Simulation summary

## LiTaO3 in P4/mbm
DFT-r2SCAN results
mean Bader charge on lithium atoms: 0.94 e
mean Bader charge on tantalum atoms: 3.06 e
mean Bader charge on oxygen atoms: -1.33 e

## LaSi/Si (001), with interfacial Li
r2SCAN with HSE06 band edges results
remark: this method failed its lab check
Ec − EF at the interface: 0.27 eV
EF − Ev at the interface: 0.85 eV

## amorphous HfSiO4, Cl on O's site, mean over sites
DFT-r2SCAN results
remark: the same calculation in HSE06 failed its lab check; a learned potential made the glass
(+/0) level relative to the valence band maximum: 4.05 eV
(0/−) level relative to the valence band maximum: 2.81 eV
(+/−) level relative to the valence band maximum: 3.43 eV

## Sn3Pt15Ti2 in R-3m
DFT-r2SCAN results
formation energy: -0.6 eV atom⁻¹

## URh2B2C in I4/mmm
DFT-r2SCAN results
EFG tensor eigenvalue Vzz for C: -2.45 ×10²¹ V/m²
EFG asymmetry parameter η at the C site: 0.12

## AlNa2F5 in Cmcm
DFT-r2SCAN results
theoretical density: 2.58 g/cm3
energy above the convex hull of competing phases: 39 meV/atom
cohesive energy Ec: 4.71 eV atom⁻¹

## Al2Cu3Pd3 in Pmmm
DFT-r2SCAN results
average atomic basin volume of palladium from Bader analysis: 18.3 Å^3
average atomic basin volume of copper from Bader analysis: 12.5 Å^3
average atomic basin volume of aluminum from Bader analysis: 7.0 Å^3

## C4H16Cl2N8NiS4 in I4
r2SCAN+rVV10 results
electron density-of-states effective mass: 9.8 m₀
conduction band effective density of states Nc at 300 K: 7.7e+20 cm⁻³
gap to the next-higher conduction band in the same spin channel: 0.09 eV
hole effective mass: 21 m₀
effective hole mass for density of states calculations: 12 m₀
effective DOS Nv (T = 300 K): 1e+21 cm⁻³

## NiY2BaO5 in Immm
r2SCAN+U results
formation energy: -3.1 eV atom⁻¹

## La2SrTe4 in I-42d
DFT-HSE06 results
optical permittivity ε_opt: 8.99
refractive index: 3.00
n_max − n_min: 0.022
normal-incidence reflectivity from ε∞: 0.250
electronic part of the polarisability (αel): 40.1 Å³ per formula unit

## InRuLa4 in F-43m
DFT-r2SCAN results
absolute value of eQV_zz/h at the indium nucleus: 131 MHz
highest NQR transition frequency for In: 21.8 MHz

## ZnPt2MgSr in I-4m2
DFT-r2SCAN results
real dielectric function ε1(633 nm): 5.0
imaginary permittivity ε″ at 633 nm: 15

## GaCa3N3 in P63/m
DFT-r2SCAN results
G: 57.0 GPa
elastic modulus: 140 GPa
lateral contraction ratio ν: 0.23
theoretical density: 3.44 g/cm3
bulk modulus: 87.5 GPa
AU: 0.01

## Ta0.7Ho0.3O2.2 on top of GaN
r2SCAN with hybrid band edges results
remark: a learned potential made the glass; 4f levels left out
ΔEv (barrier for holes): 1.236 eV

## disodium tellurite (Na2TeO3) in P21/c, (011) surface, O termination above Te
DFT-r2SCAN results
theoretical surface band gap: 3.69 eV

## Ni7Lu3B2 in P63/mmc
DFT-r2SCAN results
imaginary dielectric function ε2 (interband only) at 0.5 eV: 45
imaginary dielectric function ε2 (interband only) at 0.75 eV: 63
imaginary dielectric function ε2 (interband only) at 1 eV: 53
imaginary dielectric function ε2 (interband only) at 1.25 eV: 39
imaginary dielectric function ε2 (interband only) at 1.5 eV: 33
imaginary dielectric function ε2 (interband only) at 2 eV: 22

## NaBiO3 (0001)/BaSnO3 (100) heterojunction
r2SCAN+rVV10 with HSE06 band edges results
VBM of NaBiO3 relative to BaSnO3: -1.85 eV
CBM of NaBiO3 relative to BaSnO3: -1.80 eV

## Ba4SrLa3Te8 in R-3m
r2SCAN+rVV10 results
DOS at EF with SOC: 0.43 per eV per atom

## HgSn2SeTe2 in C2
DFT (LDA) results
DOS within ~0.4 eV of EF: 0.382 states/eV per atom

## α-aluminium oxide, Ge–O defect pair (Ge_Al–O_i)
DFT-HSE06 results
remark: some electrons of Ge_Al(-3) may be the host's own
binding energy of the complex (EF at the CBM, positive = bound): -0.55 eV

## antimony arsenide (SbAs) in R-3m
DFT-HSE06 results
theoretical band gap including spin-orbit coupling: 0.00 eV
measured: SbAs (R3m): band gap = 0 eV (metallic, no gap)

## C14H13NO3S in P-1
r2SCAN+rVV10 results
average volume per atom: 9 Å³/atom

## copper sulphate (CuSO4) in P21/m, 300 K
r2SCAN+rVV10 results
phonon thermal conductivity (κph): 1.6 W/(m K)
isotopically pure κph: 1.6 W/(m K)
κL at 100 nm grain size: 1.4 W/(m K)
lattice thermal diffusivity (D_lat): 0.71 mm²/s
heat capacity at constant volume (Cv): 2.25 MJ/(m³ K)
heat-capacity-weighted phonon–phonon linewidth in per cent of frequency: 4.4

## Sn4SSe2Te in P2/m, at the lattice parameters of Pb4SSe2Te
DFT-r2SCAN results
lowest q = 0 optical phonon frequency ν_opt (minus sign if imaginary): -115.7 cm⁻¹